Task: estimate the vdW-DF3-opt2 result for the Ho-Pt compound HoPt3 (Pm-3m).
Answer: ΔEf -1.08 eV/atom

Task: estimate the r²SCAN result for a Ti_Nb center in niobium tungsten molybdenum carbide (NbW3Mo2C3) (P3m1) (1-in-4 replacement).
Answer: average DOS within approximately ±0.4 eV of the Fermi level 0.413 states/eV per atom

Q: What does r²SCAN give for the (211) surface of zirconium platinum arsenide (Zr3Pt4As4) (P-43m) (remark: perhaps lowered by a distortion)?
A: The γ_surf is 1.43 J/m^2.

As measured, MoS2 (R3m) at ambient pressure has a volume of 17.73 Å³/atom (diffraction).
Q: What does GFN1-xTB (tight binding) give for 3R-MoS2 (external pressure of 4 GPa) (remark: doubtful: it relaxed to a cell whose proportions differ from the given one's by over 8%)?
A: The volume is 16.7 Å^3/atom.

Task: estimate the TASK result for GaBaPO (P3m1).
Answer: harmonic mean of the directional hole effective masses 0.277 m_0

Q: What does r2SCAN+rVV10 give for calcium zirconium selenide (Ca6ZrSe8) (Fm-3m) (300 K)?
A: The κ_lat is 4.7 W/(m·K), the monoisotopic lattice thermal conductivity is 4.9 W/(m·K), the lattice thermal conductivity of a polycrystal with 100 nm grains is 3.3 W/(m·K), the lattice heat diffusivity is 3.2 mm²/s, the isochoric volumetric heat capacity is 1.47 MJ/(m³ K) and the heat-capacity-weighted anharmonic phonon linewidth as a percentage of frequency is 1.1.

Q: What does r²SCAN give for MoPd2Pt3 (Cmmm)?
A: The resistivity–mean free path product along the worst axis is 16.2 ×10⁻¹⁶ Ω m².

Task: estimate the r2SCAN+rVV10 result for Na3HBrCl (P21/m).
Answer: ΔEf -1.32 eV/atom

Task: estimate the r2SCAN+U+rVV10 result for sodium thallium titanium chloride (NaTl2TiCl6) (P-1).
Answer: EFG tensor eigenvalue Vzz for Na 0.22 ×10²¹ V/m², η of the EFG at Na 0.13, size of the Na NMR quadrupolar coupling CQ 0.561 MHz, highest NQR transition frequency for Na 0.281 MHz, EFG tensor eigenvalue Vzz for Tl -4.58 ×10²¹ V/m² and η of the EFG at Tl 0.05

Q: What does r²SCAN give for titanium manganese cobalt silicide (TiMnCoSi) (F-43m)?
A: The strongest IR peak position is 296 cm⁻¹, the integrated intensity of the strongest infrared absorption band is 3395 km/mol, the summed IR intensity ΣI_IR is 6512 km/mol and the wavenumber of the highest-lying longitudinal polar phonon is 431 cm⁻¹.

Task: estimate the r²SCAN result for Ti4CN3 (Pm-3m) (600 K) (remark: metallic, and in good metals electrons carry most of the heat; by r2SCAN, their part is 43 W/(m K) at 300 K; the lattice part leaves out scattering by electrons, so may be too high).
Answer: κ_lat 19 W/(m·K), monoisotopic lattice thermal conductivity 19 W/(m·K), lattice thermal conductivity of a polycrystal with 100 nm grains 12 W/(m·K), lattice heat diffusivity 4.8 mm²/s, isochoric volumetric heat capacity 3.93 MJ/(m³ K) and heat-capacity-weighted anharmonic phonon linewidth as a percentage of frequency 2.2

Task: estimate the r2SCAN+rVV10 result for monolayer platinum ditelluride stacked on monolayer platinum disulfide.
Answer: interface binding energy 14.8 meV Å⁻², interlayer separation 3.54 Å and interface dipole -0.197 eV